We ran PBE+D3(BJ) on a sheet of HfTe2 (P-3m1) (2 layers) and found that its cleavage energy is 0.5 J/m^2. When La2Hf3O9 (Pmc21) is calculated with r²SCAN, the ε(0) is 35. We ran HSE06 on B1 Li1 O2 (P-4m2) and found that its cell volume per atom is 7 Å^3/atom. In the lab, B1 Li1 O2 (P21/c) shows a volume of 9.26 Å³/atom (diffraction). We ran PBE on CsCl-type TiOs and found that its DOS near EF (about ±0.2 eV) is 0.212 states/eV per atom. We ran a learned potential, quasi-harmonic to first order, on a structure that the potential relaxed and DFT didn't on h-MnInO3 (P63cm) and found that its mean linear thermal expansivity at 300 K calculated with a machine-learned force field (MLFF) is 6.9 10⁻⁶/K, its average linear CTE (300–1000 K, MLIP) is 8.3 10⁻⁶/K, its Grüneisen parameter γ at 300 K (MLIP) is 1.37, its αV KT (300 K, ML potential) is 3.84 MPa/K, its MLIP-predicted coefficient of thermal expansion αa at 300 K is 5.8 10⁻⁶/K and its coefficient of thermal expansion in the b direction at 300 K calculated with a machine learning interatomic potential is 5.8 10⁻⁶/K. When Bi3 Sb1 Se1 Te5 (Pm) (-0.8% axial strain in the [100] direction) is calculated with PBE+D3(BJ) (remark: doubtful: the gap is so narrow that the bands may be inverted), the harmonic mean of the directional hole effective masses is 0.091 mₑ. We ran r²SCAN on RhPtCu2 (P4/mmm) and found that its E_f is 0.0 eV atom⁻¹. When NaTl-type LiGa ((001) in-plane biaxial strain of -3%, no out-of-plane cell relaxation) is calculated with PBEsol (remark: doubtful), the resistivity ρ at 300 K is 36 uOhm cm. When Ba1 Li2 S2 (P-3m1) is calculated with r2SCAN+rVV10, the crystallographic density Dx is 3.18 g cm⁻³, the decomposition energy (negative if stable) is 52 meV/atom and the E_coh per atom is 4.15 eV atom⁻¹. We ran PW91 on F6 K2 Sn1 (Fm-3m) and found that its computed VBM–CBM gap is 5.7 eV. When Ge1 Pt1 Sr1 (Pnma) is calculated with PBE, the crystallographic density Dx is 8.92 g cm⁻³, the decomposition energy (negative if stable) is 106 meV/atom, the E_coh per atom is 4.42 eV atom⁻¹ and the N(EF) is 0.52 per eV per atom. When Mn1 Ni3 Si4 Sm4 (Pm) is calculated with LDA, the crystallographic density Dx is 7.95 g cm⁻³ and the N(EF) is 0.66 per eV per atom. We ran PBE+D3(BJ) on Ag1 Mg1 Zn2 (Fm-3m) and found that its DOS near EF (about ±0.2 eV) is 0.238 states/eV per atom and its average vF is 13.07 10⁵ m/s. We ran phonons alone in r2SCAN, at 300 K on Lu2IrPt (Fm-3m) and found that its electronic mean free path ℓ at T = 300 K calculated with r²SCAN is 18.3 nm. When Na1 Nb1 S2 (P63/mmc) (-1% axial strain in the [0001] direction) is calculated with PET-OMat-S+D3(BJ) (machine-learned potential), the average κL at 300 K is 14.16 W/mK, the phonon thermal conductivity perpendicular to the c-axis at 300 K is 17.63 W/mK, the κL,c(300 K) is 7.236 W/mK and the isotropic average of the lattice thermal conductivity tensor at 300 K in the absence of isotopic disorder is 14.24 W/mK. We ran r²SCAN on Co9 Cu1 Fe6 (Pm-3m) and found that its E_f is -0.1 eV atom⁻¹.